The first ionisation energy is 7.42 eV for lead, 6.63 eV for zirconium, 9.32 eV for beryllium, 6.31 eV for thorium, 7.58 eV for silver, 10.44 eV for mercury, 6.28 eV for Cf, 8.99 eV for cadmium, 5.39 eV for lithium and 9.75 eV for selenium.